Computed values

Calculations on C22H12S4 [P-1] with SCC-DFTB+LJ (tight binding) yield a calculated VBM–CBM gap of 1.69 eV.
With r2SCAN meta-GGA, we obtain for Ni3La [R-3m] a volume-normalised absorption cross-section of a small spherical particle in water over 400–700 nm of 13 μm²/μm³ and a volume-normalised absorption cross-section of a small spherical particle in water over 700–1350 nm of 3.8 μm²/μm³.
With r²SCAN+rVV10, we obtain for a-Se0.66Ag0.24Ge0.05Sb0.05 (remark: a learned potential made the glass) a density (d) of 5.778 g cm⁻³, a modulus of elasticity in tension of 28.0 GPa, a ⟨CN⟩ of 3.57, a mean bond length ⟨d⟩ of 2.621 Å and a formation energy E_f of -0.0406 eV/atom.
With HSE06+D3(BJ), we obtain for ordered Hf0.5Ti0.5Br3 [P-31m] (remark: doubtful: it includes the strain energy of another functional's geometry) a ΔE_f of -1.68 eV/atom.
With r2SCAN meta-GGA, we obtain for ordered Sn0.5Si0.5F3 [C2/c] an elastic stiffness constant C44 of 25.0 GPa, an elastic stiffness constant C55 of 29.5 GPa, an elastic stiffness constant C66 of 16.5 GPa, an elastic stiffness constant C15 of -8.1 GPa, an elastic stiffness constant C25 of 13.2 GPa and an elastic stiffness constant C35 of 7.4 GPa.
With HSE06 hybrid DFT, we obtain for UPaRb2Se6 [Fm-3m] a calculated lowest direct bandgap of 1.05 eV.
With r2SCAN meta-GGA, we obtain for Sn2Pd5LaCa [P4/mmm] an imaginary part of the interband dielectric function at 0.5 eV of 59, an imaginary part of the interband dielectric function at 0.75 eV of 31, an imaginary part of the interband dielectric function at 1 eV of 18, an imaginary part of the interband dielectric function at 1.25 eV of 21, an imaginary part of the interband dielectric function at 1.5 eV of 16 and an imaginary part of the interband dielectric function at 2 eV of 19.
Calculations on MnBaC [P4/nmm] with r²SCAN + SOC yield a MAE/V of 2.18 MJ/m³ and an E_MAE of 0.83 meV per magnetic atom.
Calculations on CuKRb2Cs2Sb2 [R-3m] with r²SCAN+rVV10 yield an energy above the hull (EAH) of 33 meV per atom, a cohesive energy (E_coh) of 2.21 eV/atom, a theoretical density of 4.08 g cm⁻³ and a formation energy per atom including spin-orbit coupling of -0.478 eV/atom.
Calculations on InAu3Cu2 [Cmmm] with r2SCAN meta-GGA yield an electron occupation of the 5p subshell per indium atom of 2.5 and a centroid of the occupied In 5p PDOS (E_F = 0) of -4.24 eV.
Calculations on cubic perovskite EuCsF3 with r2SCAN meta-GGA yield an interband absorption onset energy of 1.87 eV, a solar energy absorption of an opaque layer of 93 %, a fraction of daylight transmitted by a 10-nm-thick film of 85 % and a ⟨ε_2^inter⟩ (800–2500 nm) of 0.08.
Calculations on wurtzite InP [P63mc] with r²SCAN, without spin-orbit coupling, over all directions yield an average electron effective mass of 0.09 m_e. When InP (P63mc) is measured, the electron mass is 0.078 m_e (nanostructure, along c, magneto-photoluminescence up to 29 T).